{"formula": "tetragonal ScHf2Rh3", "sg": "P4/mmm", "xc": "r²SCAN", "wavelength of the reflectance dip [nm]": 460, "dip reflectivity R_dip [%]": 31}
{"formula": "orthorhombic Rh5IrZn6", "sg": "Cmmm", "xc": "r²SCAN", "average Bader charge of Rh [e]": -0.45, "average Bader charge of Ir [e]": -0.74, "average Bader charge of Zn [e]": 0.49}
{"formula": "rhombohedral Ba7Ge(BO3)6", "sg": "R-3", "case": "at 300 kelvin", "xc": "r²SCAN", "cubic anharmonic force as a percentage of the harmonic force at classical thermal displacements": 14, "4ph percentage of the scattering rate of heat-carrying modes": 12, "tunnelling contribution as a percentage of thermal conductivity": 26}
{"formula": "rhombohedral MoS2(0001) on a hexagonal MoTe2(0001) substrate", "xc": "r2SCAN+rVV10", "interfacial work of separation [J m⁻²]": 0.33, "d_min (film–substrate) [angstrom]": 3.67, "interfacial dipole shift [eV]": 0.11}
{"formula": "cubic Ba2CoOsO6", "sg": "Fm-3m", "xc": "r²SCAN", "remark": "doubtful: it includes the strain energy of another functional's geometry", "E_f [eV atom⁻¹]": -2.04}
{"formula": "triclinic RbSbBrF3", "sg": "P-1", "case": "(001)-oriented surface, Br-terminated, with Sb beneath", "xc": "r²SCAN", "outward shift δz of outer Br atoms with respect to mid-slab [angstrom]": -0.30}
{"formula": "tetragonal CaFeRuAs2", "sg": "I-4m2", "xc": "r²SCAN", "compression modulus [GPa]": 80}
{"formula": "monoclinic Hf2ZrSe6", "sg": "C2/m", "xc": "r2SCAN + SOC", "remark": "The undoped crystal's own electrons and holes change the coefficient by 10 μV/K or more up to 10¹⁸ per cm³ at 600 K and up to 10¹⁹ at 900 K, and the second set's often at heavier doping and lower temperature too. Those values hang on the gap, and on giving electrons and holes the same relaxation time. r2SCAN usually makes a gap too narrow. HSE06 gives these bands a gap of 0.77 eV", "300 K thermoelectric power (TEP) without doping [μV/K]": 88, "600 K thermoelectric power (TEP) without doping [μV/K]": -6, "900 K thermoelectric power (TEP) without doping [μV/K]": -28}
{"formula": "monoclinic C2F6 (Freon 116)", "sg": "C2/m", "xc": "r2SCAN+rVV10", "shear modulus [GPa]": 5, "modulus of elasticity in tension [GPa]": 14}
{"formula": "tetragonal CuGa2AsSe2", "sg": "I-4m2", "xc": "r²SCAN", "remark": "may be too low, without LO-TO splitting", "high-frequency edge of the phonon DOS [1/cm]": 285}
{"formula": "YScSb2", "sg": "R-3m", "xc": "r2SCAN+rVV10", "free-carrier plasma energy without interband screening [eV]": 2.52, "position of the lowest plasmon resonance [eV]": 15.27, "solar energy absorption of an opaque layer [%]": 58, "T_lum (film thickness 10 nm) [%]": 32, "width of the energy range where the principal components of Re ε differ in sign [eV]": 0.00, "⟨ε_2^inter⟩ (800–2500 nm)": 9.8}
{"formula": "orthorhombic AgSn", "sg": "Cmmm", "xc": "SCAN", "E_f [eV atom⁻¹]": 0.15}
{"formula": "NaLiHgSiSe4", "sg": "I-4", "xc": "r²SCAN", "E_f [eV atom⁻¹]": -0.79}
{"formula": "MgSe2", "sg": "R-3m", "case": "+1.2% biaxial strain in the (0001) plane", "xc": "LDA", "remark": "without LO-TO splitting", "highest-frequency Γ mode without LO–TO splitting [1/cm]": 274}
{"formula": "monoclinic Na3CeSn2S6", "sg": "C2/m", "xc": "HSE", "computed band gap [eV]": 0.00}
{"formula": "triclinic KRu2(P2O7)2", "sg": "P-1", "xc": "r²SCAN", "P–O nearest-neighbor distance [angstrom]": 1.50, "Ru–O nearest-neighbor distance [angstrom]": 1.97, "K–O nearest-neighbor distance [angstrom]": 2.53}
{"formula": "Zr3NiPtAuZn3", "sg": "P-6", "xc": "r²SCAN", "Ni–Zn nearest-neighbor distance [angstrom]": 2.57, "Au–Zn nearest-neighbor distance [angstrom]": 2.61, "Pt–Zn nearest-neighbor distance [angstrom]": 2.66, "Zr–Ni nearest-neighbor distance [angstrom]": 2.73}
{"formula": "orthorhombic ZrSnS3", "sg": "Pnma", "xc": "HSE06, corrected for spin-orbit coupling", "computed E_g (direct) [eV]": 1.72, "measured": "band gap 1.21 eV (powder, optical measurement)"}
{"formula": "rhombohedral Cu3Co3Se8", "sg": "R-3m", "xc": "r²SCAN", "computed band gap [eV]": 0.00}
{"formula": "tetragonal Sc2IrCo", "sg": "P4/mmm", "case": "Mg substituting for Sc (Mg_Sc), site fraction 1/16", "xc": "r²SCAN", "lattice constant a [angstrom]": 4.509, "lattice constant c [angstrom]": 3.159, "⟨d⟩ from the doped site to its 8 NNs [angstrom]": 2.767, "volume change per atom [%]": -0.708}
{"formula": "Li0.25Ag0.75TaO3", "sg": "R3c", "case": "random alloy", "xc": "r²SCAN", "V/N [Å³/atom]": 11.9}
{"formula": "orthorhombic VCrFe14", "sg": "Cmmm", "xc": "r²SCAN", "magnetization [T]": 1.89, "spin polarization at the Fermi level [%]": -8}
{"formula": "coesite (silicon(IV) oxide)", "case": "F substituting for O (F_O), 8f site at (0.21, 0.46, 0.98)", "xc": "r2SCAN with HSE06 band edges", "(0/+1) level relative to the valence band maximum [eV]": 5.29, "donor ionization energy (0/+1) [eV]": 2.42, "acceptor ionization energy (-1/0) [eV]": 5.45, "(-1/0) level's depth below the conduction band minimum [eV]": 2.25}
{"formula": "monoclinic AgOCN (silver(I) cyanate)", "sg": "P21/m", "case": "mobile electrons", "xc": "HSE06 + SOC", "(S²σ/τ)_max at room temperature [×10¹⁰ W/(m K² s)]": 10, "(S²σ/τ)_max at T = 600 K [×10¹⁰ W/(m K² s)]": 31, "(S²σ/τ)_max at T = 900 K [×10¹⁰ W/(m K² s)]": 55}